Simulation summary

CHGNet 0.3.0 (machine-learned potential) gives zincblende Si0.5Ge0.5 (F-43m) (-1% biaxial strain in the (001) plane) a volume of 22.0 Å³/atom.

r²SCAN+rVV10 gives Na5PS4I2 (Amm2) a volume of 26.7 Å³/atom.

r²SCAN gives BaLaTi2O5 (P4/mmm) a volume of 13.5 Å³/atom.

LDA gives AuIn2 (Fm-3m) a volume of 22.9 Å³/atom. Experiment gives AuIn2 (Fm-3m) a volume of 22.91 Å³/atom (diffraction).